Calculated properties

When β-LaNiSb₃ is calculated with DFT (r2SCAN), the Ni–Sb nearest-neighbor distance is 2.55 Å, the shortest Sb–Sb bond length is 3.05 Å and the La–Sb nearest-neighbor distance is 3.28 Å.
When a (10-10)-oriented V₃Mn₃Si₂ surface [R32] is calculated with DFT (r2SCAN), the specific surface energy is 2.18 J/m².
We ran r2SCAN+U shifted to the HSE06 gap on LiFeInF₆ [P4₂nm] and found that its static refractive index n(0) is 1.51, its ε_inf is 2.27, its optical constant n at 589 nm is 1.52, its zero-frequency electronic birefringence Δn(0) is 0.024, its birefringence at a wavelength of 589 nm is 0.027 and its Abbe value is 57.
When Th₂AmAs₃ [Immm] is calculated with r2SCAN+rVV10, the Vzz at the Th nucleus is 1.53 ×10²¹ V/m², the Th-site field-gradient asymmetry parameter is 0.76, the magnitude of CQ(Th) is 115 MHz and the Th NQR frequency ν_NQR (highest line) is 31.7 MHz.
When CuV(PO₄)₂ [P2₁/m] (T = 300 K) is calculated with DFT (r2SCAN), the phonon thermal conductivity is 6.6 W m-1 K-1, the κ_lat without phonon-isotope scattering is 6.6 W m-1 K-1, the lattice thermal conductivity at a grain size of 100 nm is 4.3 W m-1 K-1, the thermal diffusivity due to phonons is 2.8 mm²/s, the constant-volume heat capacity is 2.40 MJ/(m³ K) and the mode-heat-capacity-weighted average anharmonic linewidth as a percentage of frequency is 1.7.
When PrSF [P4/nmm] is calculated with r2SCAN + SOC, the intrinsic carrier concentration at 900 K is 3.4e+15 per cm³.
When emplectite (BiCuS₂) (temperature: 300) is calculated with Boltzmann equation in r2SCAN+rVV10, the lattice thermal conductivity (κxx + κyy + κzz)/3 at 300 K (r2SCAN, BTE) is 3.09 W m-1 K-1, the lattice thermal conductivity along the least conductive direction at 300 K (BTE, r2SCAN) is 1.83 W m-1 K-1, the r2SCAN Boltzmann-transport lattice thermal conductivity anisotropy (highest/lowest direction) at 300 K is 2.40, the mean relative phonon linewidth at 300 K (BTE, r2SCAN) is 3.71 % and the fractional contribution of intermode tunnelling to κph at T = 300 K from the phonon Boltzmann equation in r2SCAN is 3.37 %. When BiCuS2 (Pnma) is measured, the thermal conductivity is 0.5 W/(m K) (300 K).
When antisite As on the Al sublattice in In₃AlAs₄ [P-43m] is calculated with DD-RSH-CAM, the double donor level (2+/+) above Ev is 0.56 eV, the double donor level (2+/+) below Ec is 0.59 eV, the donor level (+/0) above Ev is 0.89 eV and the donor level (+/0) below Ec is 0.26 eV.
We ran HSEsol on a (11-20) film of SrIn₂SnO₆ (roughly 11 angstroms thick, using the ordered phase's crystallographic axes, outermost oxygen atoms replaced by sulfur) and found that its electron affinity (EA) is 4.53 eV.
When Tl3Pm2TmSe6 [C2/m] is calculated with r2SCAN+rVV10, the atomic volume is 29.2 Å³/atom.
When Cs₃La₂CeSe₆ [C2/m] is calculated with r2SCAN+rVV10, the effective mass of electrons along the ab-plane normal is 0.98 mₑ, the electron effective mass along a is 1.0 mₑ and the effective electron mass in the b direction is 1.0 mₑ.
When amorphous Si-Al-Ca-O-N (cation ratio Si:Al:Ca = 46:35:19, N/(N+O) = 0.32) is calculated with r2SCAN+rVV10 (remark: a learned potential made the glass), the density (d) is 2.827 g/cm³, the Young's modulus is 115.650 GPa, the ⟨CN_cation⟩ is 4.538, the average bond length is 1.935 Å and the formation energy E_f is -2.483 eV/atom.
When Cu₃TaTe₄(100) grown on LaSF(001) is calculated with r2SCAN+rVV10, the shortest nearest-neighbour distance across the interface is 2.38 Å.
We ran r2SCAN+U on Rb₃WF₆ [P4/mnc] and found that its Vzz at the W nucleus is 2.24 ×10²¹ V/m² and its W-site field-gradient asymmetry parameter is 0.00.
We ran DFT (r2SCAN) on Zn₄Ga₃Al [C2/m] and found that its unscreened plasma frequency is 6.99 eV, its square root of the mean-square Fermi velocity is 10.7 ×10⁵ m/s, its ρ0λ product is 11.6 ×10⁻¹⁶ Ω m², its min. plasma freq. is 6.38 eV, its maximum plasma energy ħω_p is 7.42 eV and its product of bulk resistivity and mean free path (ρ0λ) along the optimal axis is 10.3 ×10⁻¹⁶ Ω m².
We ran DFT (r2SCAN) on Y₂Pd₄InAl [P-3m1] and found that its average Bader volume per Y atom is 15.2 Å3, its average Bader volume per Pd atom is 23.5 Å3, its average Bader volume per In atom is 19.7 Å3 and its average Bader volume per Al atom is 11.9 Å3.
We ran HSE06 + SOC on the In₀.₈₇₅Ga₀.₁₂₅As₀.₂₅P₀.₇₅–In₀.₂₅Al₀.₇₅P₀.₆₂₅Sb₀.₃₇₅ heterointerface on a (001) InP substrate and found that its barrier height for holes going from In₀.₈₇₅Ga₀.₁₂₅As₀.₂₅P₀.₇₅ to In₀.₂₅Al₀.₇₅P₀.₆₂₅Sb₀.₃₇₅ is -0.302 eV, its calculated bandgap of In₀.₈₇₅Ga₀.₁₂₅As₀.₂₅P₀.₇₅ is 1.134 eV and its calculated bandgap of In₀.₂₅Al₀.₇₅P₀.₆₂₅Sb₀.₃₇₅ is 1.330 eV.
When Rb2U3Se8 [C2/m] is calculated with r2SCAN+rVV10, the me* (DOS) is 3.6 mₑ, the Nc at 300 K is 1.7e+20 per cm³, the E(next same-spin CB) − E(lowest CB) is 0.32 eV, the energy of the opposite-spin conduction band minimum above the CBM is 0.34 eV, the effective mass of a hole (m*h) is 1.3 mₑ and the effective hole mass for density of states calculations is 3.0 mₑ.
We ran hybrid DFT (HSE06) on Ba₂SrY₂Cu₂PtO₁₀ [C2/m] and found that its max. abs. magnetic moment per Cu atom (within atomic spheres) is 0.70 μB.
We ran r2SCAN+rVV10 shifted to the HSE06 gap on Ba₈H₂As₄O [I4/mmm] and found that its static refractive index n(0) is 2.78, its ε_inf is 7.71, its optical constant n at 589 nm is 3.25, its zero-frequency electronic birefringence Δn(0) is 0.038, its birefringence at a wavelength of 589 nm is 0.197 and its optical absorption edge at 1 μm⁻¹ (direct transitions only) is 1.25 eV.
When a neutral As interstitial in In7P3As4 [Imm2] (28-atom cell, from the pure elements) is calculated with optPBE-vdW (remark: doubtful: it includes the strain energy of another functional's geometry), the defect formation energy is 2.82 eV.
When O on F's site in Mg2NF [I41/amd] is calculated with r2SCAN with HSE06 band edges (remark: further charges may be stable), the emission FWHM at 300 K for electron capture in charge state 0 is 0.63 eV.
We ran DFT (r2SCAN) on KBaYB6O12 [R3] and found that its magnitude of CQ(Ba) is 41.3 MHz, its Ba NQR frequency ν_NQR (highest line) is 20.7 MHz, its Vzz at the Y nucleus is -6.71 ×10²¹ V/m² and its Y-site field-gradient asymmetry parameter is 0.00.
When Na₆NiO₄ [Cc] is calculated with r2SCAN+U, the mean net atomic charge of Na from Bader analysis is 0.83 e, the mean net atomic charge of Ni from Bader analysis is 1.07 e and the mean net atomic charge of O from Bader analysis is -1.52 e.